Computed values

Within PBEsol+DMFT at 600 K with a fixed double counting, Pd7Ca3B2 (R-3m) is found to have a relative DMFT spectral weight of the magnetic ions at the poorer gap edge (taken as 0 for no gap or a gap set by a wide band) of 0.00 %.

Within DFT (r2SCAN), Bi2Pd9Hf (P4/mmm) is found to have an unscreened free-electron (Drude) plasma energy of 3.26 eV, a minimum unscreened plasma energy over polarizations of 2.35 eV, an opaque-surface solar absorptance α_sol of 41 %, a luminous transmittance of a 10 nm thick film of 16 %, a hyperbolic spectral bandwidth Δ(ħω) of 0.00 eV and an average interband contribution to Im(ε) in the 800–2500 nm range of 36.

Pt4PrB (P6/mmm) was studied in DFT (r2SCAN) (remark: metallic, and in good metals electrons carry most of the heat), where its B/G ratio equals 2.76, its longitudinal acoustic velocity equals 4.32 km s⁻¹, its shear wave velocity equals 2.13 km s⁻¹, its mean sound speed equals 2.40 km s⁻¹, its Debye temperature equals 280 K and its glass limit of κ_lat equals 0.73 W/m-K.

GaInO3 (Cmc21) was studied in PET-MAD-S 1.6+D3(BJ) (machine-learned potential), where its volume equals 12.3 A^3/atom. In the lab, GaInO3 (P63/mmc) shows a volume of 11.42 Å³/atom (diffraction).

RuV2C (R-3m) was studied in DFT (r2SCAN), where its enthalpy of formation equals -0.45 eV/atom.

Within DFT (r2SCAN), Mg2ScY (P4/mmm) is found to have an absorptive part of the interband relative permittivity at 0.5 eV of 35, an absorptive part of the interband relative permittivity at 0.75 eV of 21, an absorptive part of the interband relative permittivity at 1 eV of 16, an absorptive part of the interband relative permittivity at 1.25 eV of 19, an absorptive part of the interband relative permittivity at 1.5 eV of 21 and an absorptive part of the interband relative permittivity at 2 eV of 16.

Within DFT-PBEsol, Si6GeCSn4 (C2) ((001) in-plane biaxial strain of +2.4%) (remark: without LO-TO splitting) is found to have a highest optical phonon frequency at Γ of 559 cm⁻¹.

Ni3PtO (Pm-3m) was studied in DFT (r2SCAN), where its CIE L* equals 80, its CIELAB a* equals 2, its color parameter b* equals 7 and its chroma (C*ab) equals 8.

Within rev-vdW-DF2, Mo2Ta2S7Te (P3m1) (under uniaxial strain of +0.5% in the [1-100] direction) is found to have a density of states within about 0.4 eV of the Fermi energy of 0.370 states/eV per atom, a strain energy Es of 0.249 meV/atom and a uniaxial stress σ (positive in tension) of 0.866 GPa.

A N_{O} center in Tb3WO9B (P63) (6c site (0.13, 0.62, 0.22), most favorable growth conditions for this defect) was studied in r2SCAN with HSE06 band edges, where its E_form (EF at midgap) equals 2.25 eV.

Within PBE0, La_{Hf}–La_{Hf} in monoclinic HfO2 (remark: the host may rearrange around La_Hf–La_Hf(0)) is found to have a transition level ε(0/2−) measured from the VBM of 1.57 eV.

In2AlGaS4 (P1) was studied in WC, where its calculated energy gap equals 0.82 eV.

alpha-SrCN2 (Pnma) was studied in derived from diffusion Monte Carlo on cohesion (with LDA's fixed nodes) and from the RPA on formation and cohesion (on r2SCAN's orbitals), where its RPA underbinding in the cohesive energy equals 0.22 eV/atom.

Within DFT (r2SCAN), ordered Mg0.5Zn0.5O (P-3m1) (pressure: 10 GPa) is found to have an average lattice thermal conductivity at room temperature of 11.59 W/m-K, a κph(300 K) perpendicular to the c axis of 13.34 W/m-K, a lattice thermal conductivity parallel to c (300 K) of 8.079 W/m-K and a mean κ_lat of the monoisotopic crystal at room temperature of 11.96 W/m-K.

Within r2SCAN+rVV10 shifted to the HSE06 gap, TlSbH2Cl8 (P-1) is found to have a lowest photon energy with direct absorption coefficient α_dir ≥ 1 μm⁻¹ of 3.24 eV, a calculated energy difference ΔE (absorption onset minus band gap) of 0.06 eV, a lowest photon energy with direct absorption coefficient α_dir ≥ 10 μm⁻¹ of 3.74 eV, an absorption coefficient at 589 nm from direct transitions of 0.00 per μm and an ideal PCE at 0.5 μm absorber thickness (direct transitions only) of 2.5 %.

Within hybrid DFT (HSE06), B on Ga's site next to B on Ga's site in wurtzite GaN (P63mc) (remark: shallow levels aren't counted) is found to have an upper limit of the stable charge-state range of 1 e and a lowest stable charge state q_min of 0 e.